{"compound": "TeSO5", "space_group": "P-1", "system": "electrons", "method": "HSE06 with spin–orbit coupling", "remark": "The electrons are so heavy that they may hop rather than move in bands, which the calculation assumes", "300 K Seebeck coefficient when doped to 1e+18 carriers per cubic centimeter [μV K⁻¹]": -683, "300 K Seebeck coefficient when doped to 1e+19 carriers per cubic centimeter [μV K⁻¹]": -485, "300 K Seebeck coefficient when doped to 1e+20 carriers per cubic centimeter [μV K⁻¹]": -285, "300 K Seebeck coefficient when doped to 1e+21 carriers per cubic centimeter [μV K⁻¹]": -82}
{"compound": "boron subphosphide", "space_group": "R-3m, #166", "method": "MS2", "longitudinal sound speed [km s⁻¹]": 13.7, "v_T [km s⁻¹]": 8.90, "Debye temperature (Θ_D) [K]": 1416, "measured": "Debye temperature 1160 K (boron carbide type, from elastic constants, sound velocities)"}
{"compound": "HZO", "space_group": "Pc, #7", "system": "W_{Hf}–Sc_{Hf} center, alloy with ordered site occupancy", "method": "DFT-HSE06", "E_b for Fermi energy at mid-gap (energy cost of separating the pair) [eV]": 0.42, "E_b for neutral pair from neutral constituents (energy cost of separating the pair) [eV]": 2.95}
{"compound": "Cu2MgSiSe4", "space_group": "Pmn2_1, #31", "method": "HSEsol", "net magnetic moment μ [μ_B/atom]": 0.0}
{"compound": "erbium(III) sulfide", "space_group": "Pnma, #62", "system": "T/K = 600", "method": "DFT-r2SCAN", "lattice thermal conductivity [W/mK]": 1.8, "isotopically pure κ_ph [W/mK]": 1.8, "κ_ph with boundary scattering for 100 nm grains [W/mK]": 1.5, "thermal diffusivity due to phonons [mm²/s]": 0.90, "isochoric heat capacity Cv [MJ/(m³ K)]": 1.94, "C_v-weighted anharmonic phonon linewidth as % of frequency": 4.1}
{"compound": "Cm5PS4", "space_group": "R-3m, #166", "method": "DFT-r2SCAN", "volume [A^3/atom]": 23}
{"compound": "cubic cobalt(II) oxide (100) contacted by hexagonal PtSn(10-11)", "method": "r²SCAN+rVV10 with HSE06 band edges", "remark": "this method failed a lab check: a barrier's change between two metals on one substrate", "n-type Schottky barrier [eV]": 2.07, "p-type Schottky barrier [eV]": 1.54}
{"compound": "Cs2ZrSe3", "space_group": "Cmcm, #63", "system": "T/K = 300", "method": "r²SCAN+rVV10", "a-axis lattice thermal conductivity of a single 100 nm grain [W/mK]": 0.24, "single-grain lattice thermal conductivity κ_l (b axis, 100 nm grain) [W/mK]": 0.32, "κ_L along c in a single 100 nm grain [W/mK]": 1.0}
{"compound": "MgAlCrS4", "space_group": "Imma", "system": "at 300 K", "method": "DFT-r2SCAN", "50% thermal conductivity accumulation frequency at 100 nm grain size [cm⁻¹]": 97, "90% thermal conductivity accumulation frequency at 100 nm grain size [cm⁻¹]": 256}
{"compound": "demicheleite-(Br) (bismuth sulfobromide)", "system": "structure relaxed with r2SCAN+rVV10", "method": "G0W0 from HSE06", "computed direct gap E_g^dir [eV]": 3.18, "measured": "BiSBr (Pnma): smallest direct gap 1.97 eV (nanostructure, diffuse reflectance)"}
{"compound": "Cs3Sc2CrTe6", "space_group": "C2/m", "method": "DFT-HSE06", "computed E_g [eV]": 1.1}
{"compound": "Ta3Au", "space_group": "P4/mmm", "method": "DFT-r2SCAN", "formation enthalpy [eV atom⁻¹]": 0.0}
{"compound": "P2Te2O7", "space_group": "C2/m, #12", "method": "DFT-PBEsol", "remark": "doubtful", "effective mass of electrons [m_0]": 0.98}
{"compound": "Ag2MnSnS4", "space_group": "I-4", "method": "r²SCAN and HSE06", "optical permittivity ε_opt": 5.82, "ionic dielectric constant": 2.70, "refractive index": 2.41, "birefringence Δn": 0.016, "sub-bandgap reflectance": 0.171, "α_e [Å³ per formula unit]": 27.8}
{"compound": "GeSiS3", "space_group": "P2_1/c, #14", "system": "(010) face, S-terminated, with Ge beneath, from the bulk band edges", "method": "r²SCAN+rVV10", "CBM depth below vacuum [eV]": 4.1}
{"compound": "GaAl3N4", "space_group": "C2/m, #12", "system": "pressurized to 4 GPa", "method": "DD-RSH-CAM", "computed E_g (direct) [eV]": 5.733, "measured": "Al0.75Ga0.25N (alloy, wurtzite, P63mc): band gap 5.25 eV (film, 300 K, deep-UV photoluminescence)"}
{"compound": "Er3Ga2", "space_group": "I4/mcm, #140", "method": "DFT-r2SCAN", "average volume of erbium atoms by Bader partitioning [Å³]": 18.9, "average volume of gallium atoms by Bader partitioning [Å³]": 31.6}
{"compound": "palladium(111)/niobium pentoxide (110)", "method": "r²SCAN+rVV10", "remark": "this method failed a lab check: a work of adhesion's change between two substrates", "reversible work per unit area to separate the interface into two free surfaces [J/m²]": 1.15, "work of adhesion (capped at twice the metal surface energy) [J/m²]": 1.15, "wetting angle [°]": 113}
{"compound": "LuH3", "space_group": "P-3c1", "method": "DFT-PBEsol", "lattice parameter a [Å]": 6.042, "unit cell dimension c [Å]": 6.301, "measured": "a = 6.173, c = 6.424 Å (trigonal, 300 K, powder XRD)"}
{"compound": "Cs2Zn3GeAs4", "space_group": "C222, #21", "method": "r²SCAN+rVV10", "average volume of cesium atoms by Bader partitioning [Å³]": 35.2, "average volume of zinc atoms by Bader partitioning [Å³]": 14.9, "average volume of germanium atoms by Bader partitioning [Å³]": 17.5, "average volume of arsenic atoms by Bader partitioning [Å³]": 30.8}
{"compound": "LaAgGa2Al4", "space_group": "P4/mmm, #123", "method": "DFT-r2SCAN", "spectral position of the reflectivity minimum [nm]": 570, "reflectance at the dip [%]": 51}
{"compound": "In2GaP3", "space_group": "Immm", "method": "DFT (LDA)", "electronic DOS in a window of about ±0.2 eV centered on the Fermi energy [states/eV per atom]": 0.554}
{"compound": "cubic perovskite strontium titanate", "system": "point defect Cu_{Sr}", "method": "DFT-HSE06", "remark": "The perfect crystal gains by a distortion that a defect or a carrier set off in another calculation, so it is probably unstable at 0 K, and these numbers are for the undistorted form", "emission FWHM at 300 K for electron capture in charge state +1 [eV]": 0.73}
{"compound": "Ti3NbGa", "space_group": "P2_1/m, #11", "method": "DFT-r2SCAN", "plasma frequency [eV]": 2.28, "r.m.s. Fermi speed [×10⁵ m/s]": 1.92, "interconnect figure of merit ρλ [×10⁻¹⁶ Ω m²]": 20.0, "smallest intraband plasma frequency [eV]": 2.08, "maximum Drude plasma frequency [eV]": 2.44, "best-axis ρλ [×10⁻¹⁶ Ω m²]": 17.8}
{"compound": "LiCa2IO6", "space_group": "P2_1/c, #14", "method": "DFT-HSE06", "computed direct gap E_g^dir [eV]": 5.21, "computed E_g (with SOC) [eV]": 5.03, "computed SOC-corrected minimum direct gap [eV]": 5.22}
{"compound": "C8H8NO9Pr", "space_group": "P-1", "method": "r²SCAN+rVV10", "n(C 2p) per atom summed over filled states": 2.4, "C 2p-band center vs. VBM (occupied states) [eV]": -5.63, "n(O 2p) per atom summed over filled states": 4.7, "O 2p-band center vs. VBM (occupied states) [eV]": -3.65}
{"compound": "Y3Pt8Ag", "space_group": "R3m, #160", "method": "DFT-r2SCAN", "CIELAB lightness": 81, "CIELAB a* (+ red, − green)": -5, "colour coordinate b*": -2, "chroma C*": 5}
{"compound": "niobium trisulfide-HP", "method": "r²SCAN+rVV10", "rms vibrational amplitude of Nb in the a direction at 298 K [Å]": 0.077, "r.m.s. amplitude of vibration of niobium parallel to the b axis at 298 K [Å]": 0.067, "u_rms,∥c(Nb, 298 K) [Å]": 0.078, "rms vibrational amplitude of S in the a direction at 298 K [Å]": 0.089, "r.m.s. amplitude of vibration of sulfur parallel to the b axis at 298 K [Å]": 0.081, "u_rms,∥c(S, 298 K) [Å]": 0.090}
{"compound": "Sr2PtO4", "space_group": "I4_1/acd, #142", "method": "DFT-r2SCAN", "strongest IR peak position [cm⁻¹]": 633, "intensity of the strongest IR band [km/mol]": 2047, "total IR intensity [km/mol]": 4573, "highest LO frequency of the IR-active modes [cm⁻¹]": 707}
{"compound": "Hf3La gate on hafnium silicate", "method": "r²SCAN with HSE06 band edges", "remark": "a learned potential made the glass; doubtful", "p-type Schottky barrier [eV]": 5.036}
{"compound": "iodosyl sulfate", "space_group": "C2/c, #15", "system": "(001) face, O-terminated, with 2 O beneath, from the bulk band edges", "method": "DFT-HSE06", "CBM depth below vacuum [eV]": 4.9}
{"compound": "Tl2RhNp3O12", "space_group": "P1, #1", "method": "DFT-r2SCAN", "shortest Rh–O distance [Å]": 1.91, "shortest Np–O distance [Å]": 1.92, "shortest Tl–O distance [Å]": 2.68}